CoGa4 in Im-3m | r2SCAN | elastic tensor component C11: 158 GPa | elastic tensor component C12: 60.4 GPa | elastic tensor component C44: 51.6 GPa
SrCaIrSi in R3m | r2SCAN+rVV10 | V/N: 29.2 Å^3/atom
monocalcium aluminate-II, (001) facet, 2 O termination above O, from the bulk band edges | HSE06 | E_vac − E_CBM: 2.15 eV
Ir4LaMg in F-43m | r2SCAN | N(E_F) including spin-orbit coupling: 1.04 per eV per atom | cohesive energy with SOC: 5.68 eV/atom
C12H34B12N4 in P-1 | r2SCAN+rVV10 | density-of-states mass of conduction electrons: 13 mₑ | effective density of states in the conduction band at 300 K: 1.2e+21 cm^-3 | energy separation to the next conduction band: 0.00 eV | effective mass of holes: 11 mₑ | hole density-of-states effective mass: 11 mₑ | effective density of states at the valence band edge at 300 K: 8.9e+20 cm^-3
Ge5Ir3Y2 in Ibam, pair of Ge_Ir and Ir_Ge antisite defects, charge: 0 | r2SCAN | defect formation energy E_form of a closely spaced antisite pair: 1.79 eV
cubic calcium fluoride, F–Y complex (F_i–Y_Ca) | HSE06 (remark: the host may rearrange around Y_Ca–F_i(-1)) | net spin magnetic moment m_s at defect charge -1: 1 Bohr magnetons
MnFeCo20Cu2 in Amm2 | HSE06 | calculated bandgap: 0.00 eV
HfMnPd14 in P4/mmm, neutral Hf-on-Pd antisite defect (HfPd) (site 2 of 5), 32-atom cell, from the pure elements | SevenNet-0 (machine-learned potential) | defect formation energy: -3.36 eV
YMo2F11 in Ibam | r2SCAN+U | average partial charge on yttrium by Bader partitioning: 2.46 e | average partial charge on molybdenum by Bader partitioning: 2.69 e | average partial charge on fluorine by Bader partitioning: -0.71 e
LiLa3GeS7 in P63 | r2SCAN | quadrupole asymmetry parameter for germanium: 0.00 | modulus of the germanium nuclear quadrupole coupling e²Qq/h: 11.5 MHz | highest Ge NQR frequency: 1.91 MHz
Cu2HgS4Sn in I-42m, Sb atom occupying a Sn lattice site (SbSn), in the growth that favours it most | r2SCAN with HSE06 band edges | defect formation energy at mid-gap: 0.65 eV
Ba4BiI5 in Immm | PBEsol | E_f: -1.77 eV/atom
La2AuAs2O in C2/m | r2SCAN (remark: elastically unstable) | crystallographic density D_x: 7.90 g cm⁻³
Co5Cu2Ru in P-6m2 | MACE-MPA-0 (machine-learned potential) | arithmetic mean of the Voigt and Reuss shear moduli: 79.69 GPa | Hill-averaged Young's modulus: 210.2 GPa | elastic stiffness c11: 318.1 GPa | elastic stiffness c12: 163.5 GPa | elastic stiffness c13: 109.0 GPa | elastic stiffness c33: 345.0 GPa
Ba5O4 in I4/m | r2SCAN+rVV10 | spectral width of the hyperbolic regime: 0.67 eV | average imaginary part of the interband relative permittivity (800–2500 nm): 1.2
GeSSe in P2_1/c, N atom occupying a Se lattice site (NSe) | r2SCAN+rVV10 with HSE06 band edges | emission FWHM at 300 K for electron capture in charge state 0: 0.40 eV
Br6CaCsEr in P312 | r2SCAN+rVV10 (remark: 4f levels left out) | formation energy relative to the convex hull: 30 meV atom⁻¹ | crystallographic density D_x: 3.77 g cm⁻³
β-Li2TiO3 in C2/c, at 300 K | r2SCAN | cutoff frequency for 50% of the phonon heat transport in 100 nm grains: 118 cm⁻¹ | cutoff frequency for 90% of the phonon heat transport in 100 nm grains: 298 cm⁻¹
NiO6SbSr2 in C2/m | r2SCAN+U | size of the spin moment per nickel atom with spin-orbit interaction included: 1.20 Bohr magnetons | total spin mag. moment incl. SO coupling: 1.00 μB per formula unit
AlGaS3 in Cmc2_1 | PET-OMAD-S+D3(BJ) (machine-learned potential) | E_f: -1.02 eV/atom
SeZr2 in P6_3/mmc | r2SCAN | Zr-site V_zz: 0.23 ×10²¹ V/m² | quadrupole asymmetry parameter for zirconium: 0.00 | modulus of the zirconium nuclear quadrupole coupling e²Qq/h: 0.974 MHz | highest Zr NQR frequency: 0.292 MHz | Se-site V_zz: 4.26 ×10²¹ V/m² | quadrupole asymmetry parameter for selenium: 0.00
C6H6BrCdNO3 in P-1 | r2SCAN+rVV10 | V/N: 11.8 Å^3/atom [lab value: volume 12.29 Å³/atom (296 K, diffraction)]
dibarium trisilicate (Ba2Si3O8) in P2_1, at 600 K | r2SCAN | κ_L: 1.2 W/(m K) | isotopically pure lattice thermal conductivity: 1.2 W/(m K) | lattice thermal conductivity κ_L for 100 nm grains: 1.1 W/(m K) | thermal diffusivity of the lattice: 0.50 mm²/s | volumetric heat capacity at constant volume: 2.31 MJ/(m³ K) | anharmonic phonon line width in % of frequency (heat-capacity-weighted average): 6.4